With PBEsol+SOC, we obtain for PbNi<sub>2</sub>Cl<sub>6</sub> (space group P-31m, no. 162) a max. atomic spin moment m<sub>s</sub> of 1.426 Bohr magnetons and a largest absolute orbital contribution to an atom's magnetic moment of 0.146 Bohr magnetons.

With HSE06+D3, we obtain for AlCrO<sub>2</sub>Cl<sub>2</sub> (space group Pmm2, no. 25) a max. atomic spin moment m<sub>s</sub> of 2.892 Bohr magnetons.

With AM05, we obtain for CrPt<sub>3</sub> (space group P6<sub>3</sub>/mmc, no. 194) (spins up-down-up-down) a max. atomic spin moment m<sub>s</sub> of 2.366 Bohr magnetons. In the lab, CrPt3 (Pm-3m) shows an ordered moment of 2.22 μB (for Cr, 300 K, ordered alloy).

With LDA, we obtain for CuBr2 (space group Pa-3) (remark: doubtful) a max. atomic spin moment m<sub>s</sub> of 0.000 Bohr magnetons. In experiments on CuBr2 (C2/m), the ordered moment is 0.39 μB (for Cu, at 1.8 K, by neutron diffraction, on a powder).

Calculations on the (11-20) surface plane of RbRuF<sub>6</sub> (space group R-3m, no. 166) (7.8 Å film) with r²SCAN yield a max. atomic spin moment m<sub>s</sub> of 1.823 Bohr magnetons.

With TASK, we obtain for CaFe<sub>2</sub>S<sub>4</sub> (space group I4/m, no. 87) a max. atomic spin moment m<sub>s</sub> of 3.671 Bohr magnetons.

Calculations on a Sb<sub>W</sub> center in WCrO<sub>4</sub> (space group Cmmm, no. 65) (1 in 4) with r2SCAN+rVV10 (remark: not the ground state) yield a max. atomic spin moment m<sub>s</sub> of 2.581 Bohr magnetons.

With ωB97X, we obtain for SrV<sub>2</sub>MoO<sub>8</sub> (space group C2/m, no. 12) (-2.25% biaxial strain in the (010) plane) a max. atomic spin moment m<sub>s</sub> of 1.606 Bohr magnetons.

With HSE06, we obtain for the (110) surface plane of FeCo<sub>5</sub> (space group P4/mmm, no. 123) (10.4 Å film) a max. atomic spin moment m<sub>s</sub> of 3.337 Bohr magnetons.

With r2SCAN+D3(BJ), we obtain for MgCu<sub>2</sub>P<sub>2</sub>O<sub>8</sub> (space group C2, no. 5) a max. atomic spin moment m<sub>s</sub> of 0.731 Bohr magnetons.

With LDA, we obtain for MoVSe<sub>4</sub> (space group P-6m2, no. 187) a max. atomic spin moment m<sub>s</sub> of 0.313 Bohr magnetons.

Calculations on ZnRhF<sub>6</sub> (space group P3, no. 143) with LDA yield a max. atomic spin moment m<sub>s</sub> of 0.802 Bohr magnetons.

Calculations on the (11-20) surface plane of NiPtO<sub>3</sub> (space group R-3, no. 148) (10.3 Å film) with HSE06 (remark: not the ground state) yield a max. atomic spin moment m<sub>s</sub> of 1.712 Bohr magnetons.

Calculations on Fr3MnO4 (space group Imm2) with N12 yield a max. atomic spin moment m<sub>s</sub> of 1.508 Bohr magnetons.

With LDA, we obtain for RbOsF<sub>6</sub> (space group R-3m, no. 166) (on the lattice of CsOsF6) a max. atomic spin moment m<sub>s</sub> of 2.023 Bohr magnetons.

Calculations on BaFePtO<sub>6</sub> (space group P-31c, no. 163) (on the lattice of BaRuPtO6) with HSE06 yield a max. atomic spin moment m<sub>s</sub> of 2.937 Bohr magnetons.